Computed values

GFN1-xTB (tight binding) run on beta-elemental tin (I41/amd, #141), ε_biax = +1.5% in the (001) plane finished: frequency of the lowest Γ-point optical mode (negative values denote imaginary frequencies) = -57.69 cm-1
rev-vdW-DF2 run on hexagonal boron nitride (BN) (P-6m2, #187), ε_biax = +3% in the (0001) plane, all other strains zero finished: frequency of the lowest Γ-point optical mode (negative values denote imaginary frequencies) = 58.90 cm-1
DFT (PBEsol) run on rhombohedral ordered Mg0.5Zn0.5Se (R-3m, #166) finished: frequency of the lowest Γ-point optical mode (negative values denote imaginary frequencies) = 56.35 cm-1
DFT-LDA run on cubic MoOs2Al (Fm-3m, #225) finished: frequency of the lowest Γ-point optical mode (negative values denote imaginary frequencies) = 179.7 cm-1
DFT-LDA run on hcp Ag (P63/mmc) finished: frequency of the lowest Γ-point optical mode (negative values denote imaginary frequencies) = 75.35 cm-1
PET-OMat-S (machine-learned potential) run on Ti (P6/mmm), at 12 GPa finished: frequency of the lowest Γ-point optical mode (negative values denote imaginary frequencies) = 125.1 cm-1
PET-OMat-S (machine-learned potential) run on TiSi3C4 (P-4m2) finished: frequency of the lowest Γ-point optical mode (negative values denote imaginary frequencies) = 169.0 cm-1
PET-OMAD-S (machine-learned potential) run on tetragonal Ge3C (P-4m2, #115) finished: frequency of the lowest Γ-point optical mode (negative values denote imaginary frequencies) = 118.1 cm-1
Stillinger-Weber (force field) run on trigonal ordered Cd0.5Hg0.5Se0.5Te0.5 (P3m1, #156) finished: frequency of the lowest Γ-point optical mode (negative values denote imaginary frequencies) = 50.71 cm-1
r2SCAN meta-GGA run on trigonal IrRhAl2 (P3m1, #156) finished: frequency of the lowest Γ-point optical mode (negative values denote imaginary frequencies) = 64.45 cm-1
rigid-ion Morse (force field) run on tetragonal titanium orthosilicate (TiSiO4) (I-4m2, #119) finished: frequency of the lowest Γ-point optical mode (negative values denote imaginary frequencies) = 81.09 cm-1
DFT (PBEsol) run on AgAlO2 (P63/mmc) finished: frequency of the lowest Γ-point optical mode (negative values denote imaginary frequencies) = 48.64 cm-1, ε_∞ (isotropic average) = 5.955, mean long-wavelength refractive index = 2.440, n_e − n_o = -0.174
DFT (PBE) run on tantalum(IV) telluride (TaTe2), 2D slab finished: frequency of the lowest Γ-point optical mode (negative values denote imaginary frequencies) = 105.1 cm-1
DFT (PBEsol) run on half-Heusler YNiSb, P = 3 GPa finished: frequency of the lowest Γ-point optical mode (negative values denote imaginary frequencies) = 182.9 cm-1, average κ_L at room temperature = 11.24 W m-1 K-1, orientation-averaged phonon thermal conductivity at room temperature for isotopically pure material = 11.58 W m-1 K-1 [expt.: YNiSb (F-43m) at ambient pressure: thermal conductivity 2.3 W/(m K) (300 K, lattice part)]
MACE-MPA-0 (machine-learned potential) run on tetragonal ZrTaCN (P4/mmm, #123) finished: frequency of the lowest Γ-point optical mode (negative values denote imaginary frequencies) = 125.7 cm-1
PBEsol+D3(BJ) run on Mg2Si (Fm-3m), -0.75% biaxial strain in the (001) plane finished: frequency of the lowest Γ-point optical mode (negative values denote imaginary frequencies) = 287.2 cm-1